Computed values

With r²SCAN, we obtain for MgMoO4·H2O [P-1] a computed minimum direct band gap of 4.68 eV.
Calculations on Ag1 Li1 Te1 [P4/nmm] with HSE yield a computed minimum direct band gap of 1.95 eV.
Calculations on spinel ZnGa2O4 [Fd-3m] with HSE yield a computed minimum direct band gap of 4.61 eV.
With r2SCAN+rVV10, we obtain for Co2(TeO3)Cl2 [P21/m] a computed minimum direct band gap of 1.48 eV.
Calculations on RaBaPb [Pnma] with HSE yield a computed minimum direct band gap of 0.15 eV.
With r²SCAN, we obtain for Ca3 P2 [C2/m] a computed minimum direct band gap of 2.17 eV.
Experiment gives TeO2 (P41212) a smallest direct gap of 3.79 eV (alpha-TeO2 (paratellurite), powder, diffuse reflectance spectroscopy). Calculations on alpha-TeO2 [P41212] with HSE yield a computed minimum direct band gap of 4.26 eV.
Calculations on Ag1 Ca2 Lu1 Se4 [Cmmm] with HSE yield a computed minimum direct band gap of 3.01 eV.
Calculations on Cr1 Hg1 O4 [P21/c] with HSE yield a computed minimum direct band gap of 2.77 eV.
Calculations on B2 H8 Zn1 [I4122] with HSE yield a computed minimum direct band gap of 6.67 eV.
With HSE, we obtain for ordered W0.75Mo0.25Te2 [P-6m2] a computed minimum direct band gap of 1.22 eV.
Calculations on Sc(CN2)F [Pmmm] with HSE yield a computed minimum direct band gap of 4.06 eV.
With HSE, we obtain for RbSbBrF3 [P-1] a computed minimum direct band gap of 4.94 eV.
Calculations on Cs2 S1 Se1 Te1 [P21] with HSE yield a computed minimum direct band gap of 1.84 eV.
Calculations on As4 Ge1 Te7 [P-3m1] with HSE yield a computed minimum direct band gap of 0.35 eV.
In the lab, CrO3 (Ama2) shows an optical gap of 2.0 eV (crystalline). With GGA-PBE, we obtain for CrO3 [R3m] a computed minimum direct band gap of 1.21 eV.
Calculations on SrCaZnN2 [I4mm] with r2SCANh yield a computed minimum direct band gap of 1.79 eV and a crystallographic density Dx of 4.19 g/cm^3.
Calculations on Ba2ZnF6 [I4/mmm] with HSE yield a computed minimum direct band gap of 8.12 eV.
With HSE, we obtain for Br5 Cs2 Pd1 [P4/mmm] a computed minimum direct band gap of 1.20 eV.
Calculations on O3 Pb1 Pt1 [P63] with HSE yield a computed minimum direct band gap of 3.27 eV and a crystallographic density Dx of 9.22 g/cm^3.
With HSE, we obtain for Br3 K1 Sn1 [R-3] a computed minimum direct band gap of 3.83 eV and a computed Eg^SOC of 3.68 eV.
Calculations on K2BeS2 [P21/c] with HSE yield a computed minimum direct band gap of 3.94 eV.
With HSE, we obtain for LaCdAlO4 [I4mm] a computed minimum direct band gap of 3.98 eV.
With HSE, we obtain for Tl3SbSe3 [R3m] a computed minimum direct band gap of 0.74 eV and a computed Eg^SOC of 0.48 eV.
Calculations on Mg1 S2 V1 [R-3m] with r²SCAN yield a computed minimum direct band gap of 1.69 eV.
Calculations on MgZrF6 [P42/mcm] with HSE yield a computed minimum direct band gap of 8.55 eV.
Experiment gives Al1 B1 O4 Sn1 (Pnma) a band gap of 3.69 eV (powder, UV/Vis diffuse reflectance). Calculations on Al1 B1 O4 Sn1 [Pnma] with HSE yield a computed minimum direct band gap of 3.44 eV.
Measurements on CuGaTe2 (I-42d) find a band gap of 1.24 eV (chalcopyrite, direct), a band gap of 1.23 eV (chalcopyrite) and a density of 5.99 g/cm³ (chalcopyrite). Calculations on chalcopyrite CuGaTe2 with HSEsol yield a computed minimum direct band gap of 1.40 eV, a computed Eg^SOC of 1.15 eV, a crystallographic density Dx of 6.05 g/cm^3 and an energy relative to competing phases of -73 meV/atom.
With HSE, we obtain for Cd1 K1 Sb1 [P63/mmc] a computed minimum direct band gap of 0.83 eV.
With HSE, we obtain for Cu1 Na1 S3 Ti1 [Cmcm] a computed minimum direct band gap of 0.53 eV.
Calculations on LiSnN [P63mc] with HSE yield a computed minimum direct band gap of 2.35 eV.
Calculations on Ca3MnS4 [R-3m] with r²SCAN yield a computed minimum direct band gap of 2.13 eV.